Simulation summary

We ran DFT-r2SCAN on Li9Np2N8 (I4/mmm) and found that its formation energy from the elements is -0.8 eV atom⁻¹.
When MnPdO$_4$ (P2$_1$/c) is calculated with r2SCAN+U+rVV10, the formation energy from the elements is -1.2 eV atom⁻¹.
We ran DFT-r2SCAN on BaOsN2 (P4/mmm) and found that its formation energy from the elements is -0.5 eV atom⁻¹.
We ran DFT-r2SCAN on CoV$_2$S$_4$ (C2/m) (nonmagnetic calculation) and found that its formation energy from the elements is -0.9 eV atom⁻¹.
When Rb$_2$KIrO$_6$ (C2/m) is calculated with DFT-r2SCAN, the formation energy from the elements is -1.1 eV atom⁻¹.
We ran DFT-PBE on InZrF7 (P21) and found that its formation energy from the elements is -3.2 eV atom⁻¹.
When SrSi$_2$ (P6/mmm) is calculated with DFT-r2SCAN, the formation energy from the elements is -0.4 eV atom⁻¹. In experiments on SrSi2 (I41/amd), the formation enthalpy is -120.9 kJ/mol (298 K, Knudsen effusion mass spectrometry and weight loss).
We ran r2SCAN+rVV10 on LaCaLiSe3 (Imm2, #44) and found that its formation energy from the elements is -2.1 eV atom⁻¹.
When Ta$_2$WOs (F$\bar{4}$3m) is calculated with DFT-PBE, the formation energy from the elements is -0.1 eV atom⁻¹.
When CsAgBr$_3$ (I4/mmm) is calculated with r2SCAN+rVV10, the formation energy from the elements is -1.1 eV atom⁻¹.
We ran DFT-r2SCAN on Pt$_2$CuIn (P4/mmm) and found that its formation energy from the elements is -0.4 eV atom⁻¹.
We ran r2SCAN+rVV10 on Ba$_2$ZnBiN (P2$_1$/m) and found that its formation energy from the elements is -0.8 eV atom⁻¹.